DFT results

Crystal  Symmetry  Functional  Result  measured
YAgS2  R-3m  r²SCAN+rVV10  Ag-site V_zz -21.2 ×10²¹ V/m²; quadrupole asymmetry parameter for silver 0.00; Y-site V_zz 2.10 ×10²¹ V/m²; quadrupole asymmetry parameter for yttrium 0.00; S-site V_zz 5.40 ×10²¹ V/m²; quadrupole asymmetry parameter for sulfur 0.00  -
ULa3K4S8  R-3m  r²SCAN+rVV10  La-site V_zz 5.92 ×10²¹ V/m²; quadrupole asymmetry parameter for lanthanum 0.13; absolute value of the nuclear quadrupole coupling constant of lanthanum 29.5 MHz; position of the highest-frequency peak in the lanthanum NQR spectrum 6.31 MHz  -
AuCu4  I4/m  r2SCAN  Cu-site V_zz 0.73 ×10²¹ V/m²; quadrupole asymmetry parameter for copper 0.73; absolute value of the nuclear quadrupole coupling constant of copper 3.86 MHz; position of the highest-frequency peak in the copper NQR spectrum 2.09 MHz  -
SnRh8Y3  R3m  r2SCAN  Sn-site V_zz -0.70 ×10²¹ V/m²; quadrupole asymmetry parameter for tin 0.00  -
Pd3NiCa2Ge4  P-4m2  r2SCAN  Ca-site V_zz 0.80 ×10²¹ V/m²; quadrupole asymmetry parameter for calcium 0.11; absolute value of the nuclear quadrupole coupling constant of calcium 0.787 MHz; position of the highest-frequency peak in the calcium NQR spectrum 0.169 MHz  -
Ir3RhY2Si4  P-4m2  r2SCAN  Y-site V_zz -3.72 ×10²¹ V/m²; quadrupole asymmetry parameter for yttrium 0.14; Rh-site V_zz -2.15 ×10²¹ V/m²; quadrupole asymmetry parameter for rhodium 0.00  -
Mo3Hf3AsP2  P-62m  r2SCAN  P-site V_zz -1.64 ×10²¹ V/m²; quadrupole asymmetry parameter for phosphorus 0.00  -
RhCaBa3O6  R-3c  r2SCAN  Ba-site V_zz -13.1 ×10²¹ V/m²; quadrupole asymmetry parameter for barium 0.88; absolute value of the nuclear quadrupole coupling constant of barium 74.8 MHz; position of the highest-frequency peak in the barium NQR spectrum 42.0 MHz; Ca-site V_zz -6.04 ×10²¹ V/m²; quadrupole asymmetry parameter for calcium 0.06  -
Ca2Pt4SnSi3  P-4m2  r2SCAN  Ca-site V_zz 1.40 ×10²¹ V/m²; quadrupole asymmetry parameter for calcium 0.05; absolute value of the nuclear quadrupole coupling constant of calcium 1.38 MHz; position of the highest-frequency peak in the calcium NQR spectrum 0.296 MHz; Sn-site V_zz -14.7 ×10²¹ V/m²; quadrupole asymmetry parameter for tin 0.00  -
GaNi2Ca2  Immm  r2SCAN  Ca-site V_zz -2.41 ×10²¹ V/m²; quadrupole asymmetry parameter for calcium 0.57; absolute value of the nuclear quadrupole coupling constant of calcium 2.38 MHz; position of the highest-frequency peak in the calcium NQR spectrum 0.493 MHz; Ni-site V_zz -4.47 ×10²¹ V/m²; quadrupole asymmetry parameter for nickel 0.20  -
Ba2IrAgC  P4/mmm  r2SCAN  C-site V_zz -5.86 ×10²¹ V/m²; quadrupole asymmetry parameter for carbon 0.00  -
PdHgRb2Cl6  I4/mmm  r²SCAN+rVV10  Rb-site V_zz -0.23 ×10²¹ V/m²; quadrupole asymmetry parameter for rubidium 0.00; absolute value of the nuclear quadrupole coupling constant of rubidium 0.730 MHz; position of the highest-frequency peak in the rubidium NQR spectrum 0.365 MHz  -
Cs6Rb2Au2O  C2/m  r2SCAN  Rb-site V_zz 2.40 ×10²¹ V/m²; quadrupole asymmetry parameter for rubidium 0.01; absolute value of the nuclear quadrupole coupling constant of rubidium 7.76 MHz; position of the highest-frequency peak in the rubidium NQR spectrum 3.88 MHz; O-site V_zz -0.21 ×10²¹ V/m²; quadrupole asymmetry parameter for oxygen 0.43  -
zircon-type LaPO4  -  r2SCAN  O-site V_zz 8.76 ×10²¹ V/m²; quadrupole asymmetry parameter for oxygen 0.08; absolute value of the nuclear quadrupole coupling constant of oxygen 5.42 MHz; position of the highest-frequency peak in the oxygen NQR spectrum 1.62 MHz  -
Ag3ClF5  C2/m  r2SCAN  Cl-site V_zz -20.3 ×10²¹ V/m²; quadrupole asymmetry parameter for chlorine 0.70; absolute value of the nuclear quadrupole coupling constant of chlorine 40.1 MHz; position of the highest-frequency peak in the chlorine NQR spectrum 21.6 MHz  -
Sc2Rh5Te  Pbam  r2SCAN  Sc-site V_zz -1.63 ×10²¹ V/m²; quadrupole asymmetry parameter for scandium 0.38; absolute value of the nuclear quadrupole coupling constant of scandium 8.66 MHz; position of the highest-frequency peak in the scandium NQR spectrum 1.83 MHz; Te-site V_zz 9.51 ×10²¹ V/m²; quadrupole asymmetry parameter for tellurium 0.50  -
ThCe2Si6  P6/mmm  r2SCAN  Th-site V_zz -4.53 ×10²¹ V/m²; quadrupole asymmetry parameter for thorium 0.60; absolute value of the nuclear quadrupole coupling constant of thorium 340 MHz; position of the highest-frequency peak in the thorium NQR spectrum 96.2 MHz; Si-site V_zz -2.85 ×10²¹ V/m²; quadrupole asymmetry parameter for silicon 0.08  -
HfTi3As4  P3m1  r2SCAN  Hf-site V_zz -7.14 ×10²¹ V/m²; quadrupole asymmetry parameter for hafnium 0.00; absolute value of the nuclear quadrupole coupling constant of hafnium 582 MHz; position of the highest-frequency peak in the hafnium NQR spectrum 125 MHz  -
Sn6NiDy2  Cmmm  r2SCAN  Ni-site V_zz -2.47 ×10²¹ V/m²; quadrupole asymmetry parameter for nickel 0.06; absolute value of the nuclear quadrupole coupling constant of nickel 9.69 MHz; position of the highest-frequency peak in the nickel NQR spectrum 4.85 MHz  -
Zn2AuPt  P4/mmm  r2SCAN  Zn-site V_zz -1.20 ×10²¹ V/m²; quadrupole asymmetry parameter for zinc 0.00; absolute value of the nuclear quadrupole coupling constant of zinc 3.55 MHz; position of the highest-frequency peak in the zinc NQR spectrum 1.07 MHz  -
RhHg2KCl8  P-1  r²SCAN+rVV10  K-site V_zz 1.65 ×10²¹ V/m²; quadrupole asymmetry parameter for potassium 0.26; absolute value of the nuclear quadrupole coupling constant of potassium 2.41 MHz; position of the highest-frequency peak in the potassium NQR spectrum 1.22 MHz; Rh-site V_zz -2.66 ×10²¹ V/m²; quadrupole asymmetry parameter for rhodium 0.73  -
Mg2GeS4  I-42m  r2SCAN  Mg-site V_zz 0.83 ×10²¹ V/m²; quadrupole asymmetry parameter for magnesium 0.00; absolute value of the nuclear quadrupole coupling constant of magnesium 3.99 MHz; position of the highest-frequency peak in the magnesium NQR spectrum 1.20 MHz; Ge-site V_zz 1.44 ×10²¹ V/m²; quadrupole asymmetry parameter for germanium 0.00  -
C11H17N5O  P-1  r²SCAN+rVV10  O-site V_zz -13.2 ×10²¹ V/m²; quadrupole asymmetry parameter for oxygen 0.48; absolute value of the nuclear quadrupole coupling constant of oxygen 8.18 MHz; position of the highest-frequency peak in the oxygen NQR spectrum 2.36 MHz  -
Tc7U4Ge6  Im-3m  r2SCAN  Ge-site V_zz 0.80 ×10²¹ V/m²; quadrupole asymmetry parameter for germanium 0.00; absolute value of the nuclear quadrupole coupling constant of germanium 3.81 MHz; position of the highest-frequency peak in the germanium NQR spectrum 0.634 MHz  -
Bi2Mg  C2/m  r²SCAN+rVV10  Mg-site V_zz 1.02 ×10²¹ V/m²; quadrupole asymmetry parameter for magnesium 0.94; absolute value of the nuclear quadrupole coupling constant of magnesium 4.88 MHz; position of the highest-frequency peak in the magnesium NQR spectrum 1.31 MHz  -
Co5MoZr6  Cmmm  r2SCAN  Mo-site V_zz -1.15 ×10²¹ V/m²; quadrupole asymmetry parameter for molybdenum 0.31; absolute value of the nuclear quadrupole coupling constant of molybdenum 0.613 MHz; position of the highest-frequency peak in the molybdenum NQR spectrum 0.181 MHz  -
ScSeS  C2/m  r2SCAN  S-site V_zz 1.36 ×10²¹ V/m²; quadrupole asymmetry parameter for sulfur 0.60; absolute value of the nuclear quadrupole coupling constant of sulfur 2.29 MHz; position of the highest-frequency peak in the sulfur NQR spectrum 1.21 MHz  -
Cs6OTe2  Fm-3m  r²SCAN+rVV10  Cs-site V_zz 3.35 ×10²¹ V/m²; quadrupole asymmetry parameter for cesium 0.00; absolute value of the nuclear quadrupole coupling constant of cesium 0.278 MHz; position of the highest-frequency peak in the cesium NQR spectrum 0.060 MHz; O-site V_zz 0.00 ×10²¹ V/m²; Te-site V_zz 0.00 ×10²¹ V/m²  -
RaNb2O6  P21/c  r2SCAN  Ra-site V_zz 30.5 ×10²¹ V/m²; quadrupole asymmetry parameter for radium 0.20; Nb-site V_zz -4.57 ×10²¹ V/m²; quadrupole asymmetry parameter for niobium 0.98; absolute value of the nuclear quadrupole coupling constant of niobium 35.4 MHz; position of the highest-frequency peak in the niobium NQR spectrum 5.41 MHz  -
SnIn3S6  P21/m  r²SCAN+rVV10  Sn-site V_zz 5.49 ×10²¹ V/m²; quadrupole asymmetry parameter for tin 0.58  -
MgPoO3  Pnma  r2SCAN  Mg-site V_zz -0.77 ×10²¹ V/m²; quadrupole asymmetry parameter for magnesium 0.85; absolute value of the nuclear quadrupole coupling constant of magnesium 3.73 MHz; position of the highest-frequency peak in the magnesium NQR spectrum 1.01 MHz; Po-site V_zz -31.6 ×10²¹ V/m²; quadrupole asymmetry parameter for polonium 0.79  -
AlB2-type NbB2  P6/mmm  r2SCAN  Nb-site V_zz 4.68 ×10²¹ V/m²; quadrupole asymmetry parameter for niobium 0.00; absolute value of the nuclear quadrupole coupling constant of niobium 36.2 MHz; position of the highest-frequency peak in the niobium NQR spectrum 6.03 MHz; B-site V_zz 0.08 ×10²¹ V/m²; quadrupole asymmetry parameter for boron 0.00  quadrupole coupling 33.6 MHz (for Nb, for ⁹³Nb, by nuclear magnetic resonance, on a powder)